First-principles data

Formula; Space group; Theory; Result; measured
rhombohedral CuAlSe2; R-3m, #166; r²SCAN; K0 67 GPa; CuAlSe2 (chalcopyrite, I-42d): bulk modulus = 84 GPa
TlMnIO6; P312; r2SCAN+U; electron effective mass m* 5.12 m0; -
tetragonal Y4Ir2CuBr2; I4/mmm, #139; PBE; cell volume per atom 24.3 Å³/atom; -
delafossite ScCuO2; R-3m, #166; PBE0; calculated direct band gap 4.386 eV; optical gap = 3.88 eV (3-layer polytype, powder, UV-vis absorption spectra)
monoclinic Ga3BO6; Cm, #8; r²SCAN; "electron effective mass for density of states calculations 0.40 m0; effective electron mass mn* in the direction of lowest mass 0.39 m0; largest principal value of the conduction-band effective mass tensor 0.42 m0; splitting between the lowest and next conduction bands at the conduction band minimum 2.63 eV; hole density-of-states effective mass 9.93 m0; mh* along the lightest direction 3.25 m0"; -
CaTiN2; P4/nmm; HSE06; calculated min. direct gap 1.91 eV; -
orthorhombic Ti2O3F2; Cmmm, #65; vdW-DF3-opt2; cell volume per atom 12.8 Å³/atom; -
triclinic NbS4; P-1, #2; HSEsol; "calculated min. direct gap 1.60 eV; ρ 2.94 g/cm3; E_compound − E_competing phases 24 meV/atom"; NbS4 (amorphous): density = 3.38 g/cm³ (mechanochemically prepared powder, gas pycnometry)
Na2O; Fm-3m; optB88-vdW; cell volume per atom 14.1 Å³/atom; volume = 14.25 Å³/atom (diffraction)
CaTe3; P4/mmm; r2SCAN+rVV10; "ρ 5.44 g/cm3; cohesive energy 3.32 eV per atom; Fermi-level density of states 0.289 per eV per atom"; -
beta-Li2SnO3; -; HSE06; calculated min. direct gap 5.22 eV; -
CuBe2BS4; Pc; HSE06; formation energy -0.80 eV per atom; -